r2SCAN predicts that Sc8Si3Te4Se (space group R-3m) has an imaginary part of the interband dielectric function at 0.5 eV of 2.4, an imaginary part of the interband dielectric function at 0.75 eV of 3.5, an imaginary part of the interband dielectric function at 1 eV of 8.1, an imaginary part of the interband dielectric function at 1.25 eV of 12, an imaginary part of the interband dielectric function at 1.5 eV of 14 and an imaginary part of the interband dielectric function at 2 eV of 13.
HSE06 predicts that ordered Rb0.25K0.5Li0.25Ge0.5Si0.5 (space group Pnma) has a calculated bandgap energy of 1.9 eV.
AM05+SOC gives barium manganese niobium oxide (Ba2MnNbO6) (space group Fm-3m) (alternating spin-up and spin-down (001) planes) a DOS near EF (about ±0.4 eV) of 0.139 states/eV per atom, a largest single-site spin moment (m_max) of 3.522 μB and a magnitude of the largest atomic orbital magnetic moment of 0.002 μB.
r2SCAN with HSE06 band edges gives the Pd2Ga–ZnO(0001) interface (remark: this method failed its lab check) a barrier height ΦBn of -0.04 eV and a barrier height ΦBp of 2.54 eV.
r2SCAN predicts that Zr2Co2NiCuIn2 (space group P-4m2) has a shear modulus of 73 GPa and a Young's modulus of 187 GPa.
r2SCAN+rVV10 predicts that Si0.59Al0.28La0.13OxNy glass (N/(N+O) = 0.26) (remark: a learned potential made the glass) has a mass density ρm of 3.379 g/cc, a Young's modulus of 120.487 GPa, a mean number of nearest neighbours around a cation of 4.472, a bond length averaged over all bonds of 1.892 Å and an energy of formation from the elements of -2.605 eV atom⁻¹.
When Pu (P21/m) is measured, the volume is 20.04 Å³/atom (diffraction). r2SCAN gives plutonium (space group I4/mmm) a mean atomic volume of 24 Å^3/atom.
SevenNet-l3i5 (machine-learned potential) predicts that ordered Ba1.5Sr0.5AuO2Br (space group Cm) has a ΔEf of -2.0 eV atom⁻¹.
r2SCAN+rVV10 predicts that barium tin telluride (Ba5Sn2Te2) (space group Cmce) has a mean net atomic charge of Ba from Bader analysis of 1.25 e, a mean net atomic charge of Sn from Bader analysis of -1.68 e and a mean net atomic charge of Te from Bader analysis of -1.45 e.
r2SCAN+rVV10 with HSE06 band edges gives interstitial H in Mg4Te3S (space group Pmn21) (in the growth that favours it most) a formation energy with the Fermi level at midgap of 1.80 eV.
r2SCAN+rVV10 gives TlAuCl2F2 (space group C2/c) a Tl-site Vzz of -5.71 ×10²¹ V/m², a Cl-site Vzz of 26.6 ×10²¹ V/m², a quadrupole asymmetry parameter for chlorine of 0.08, a magnitude of the Cl quadrupole coupling constant of 52.5 MHz and a highest pure quadrupole resonance frequency of chlorine of 26.3 MHz.
WC predicts that ordered Sr2SeBr0.5Cl1.5 (space group Cm) (at the lattice parameters of Sr4Te2BrCl3) has a calculated bandgap energy of 3.1 eV.
r2SCAN gives the (201) facet of hafnium(IV) nitride (space group C2/m) (top layer N, then Hf) a calculated surface bandgap Eg of 1.30 eV.
r2SCAN+rVV10 gives C11H10Cl2CuIN2S2 (space group P-1) a calculated minimum direct band gap with spin-orbit coupling of 1.67 eV.
r2SCAN+rVV10 shifted to the HSE06 gap gives radium tin chloride (RaSn2Cl6) (space group C2/m) an optical absorption edge at 1 μm⁻¹ (direct transitions only) of 4.02 eV, a calculated excess of the optical onset over the energy gap of 0.06 eV, an optical absorption edge at 10 μm⁻¹ (direct transitions only) of 4.12 eV, a linear absorption coefficient (direct transitions, 589 nm) of 0.00 per μm and a limiting efficiency of a 0.5-micrometre-thick solar cell based on the direct absorption spectrum of 0.0 %.
CHGNet 0.3.0+D3(BJ) (machine-learned potential) predicts that potassium palladium mercury chloride (K2PdHg2Cl8) (space group C2/m) (+1.5% biaxial strain parallel to (100)) (remark: doubtful: it relaxed to a cell whose proportions differ from the given one's by over 8%) has an E(ε) − E(0) of 0.732 meV per atom and a mean biaxial stress (tension positive) of 0.241 GPa.
r2SCAN gives scandium indium sulfide (Sc2InS) (space group R-3m) a real part of the dielectric function at 633 nm of -2.5 and an imaginary part of the dielectric function at 633 nm of 21.
r2SCAN gives the F 1s core level of potassium holmium beryllium fluoride (KHoBeF6) (space group P2_1/m) (reference: LiF, in space group 225) a XPS binding energy shift of 0.00 eV, an initial-state contribution to the core-level shift of 0.28 eV and a final-state contribution to the core-level shift of -0.29 eV.
PET-MAD-S 1.6 (machine-learned potential) predicts that Na2PbSiSe4 (space group I-42m) has a ΔEf of -0.8 eV atom⁻¹.
r2SCAN gives Y12Fe6Al intermetallic (space group Im-3) an Y-site Vzz of -5.88 ×10²¹ V/m², a quadrupole asymmetry parameter for yttrium of 0.02, a Fe-site Vzz of -5.36 ×10²¹ V/m², a quadrupole asymmetry parameter for iron of 0.38 and an Al-site Vzz of 0.00 ×10²¹ V/m².
r2SCAN gives barium europium platinum oxide (BaEu2PtO5) (space group P-4b2) a platinum 5d occupation number per atom of 8.2, a normalized first moment of the occupied Pt 5d projected density of states about EF of -2.99 eV, an oxygen 2p occupation number per atom of 4.9 and a normalized first moment of the occupied O 2p projected density of states about EF of -3.11 eV.
r2SCAN+rVV10 gives C12H6N2O4Pb (space group Pmn2_1) a K0 of 34 GPa.
r2SCAN+rVV10 gives ordered Mg0.5Cd0.5Se (space group R3m) a Mg RMS displacement per axis at 0 K of 0.061 Å, a Cd RMS displacement per axis at 0 K of 0.048 Å and a Se RMS displacement per axis at 0 K of 0.046 Å.
r2SCAN+rVV10 gives bismuth manganese selenide (BiMn4Se8) (space group R-3m) a bismuth 6s occupation number per atom of 1.9, a normalized first moment of the occupied Bi 6s projected density of states about EF of -11.10 eV, a bismuth 6p occupation number per atom of 2.3, a manganese 3d occupation number per atom of 5.3, a normalized first moment of the occupied Mn 3d projected density of states about EF of -3.68 eV and a selenium 4p occupation number per atom of 4.6.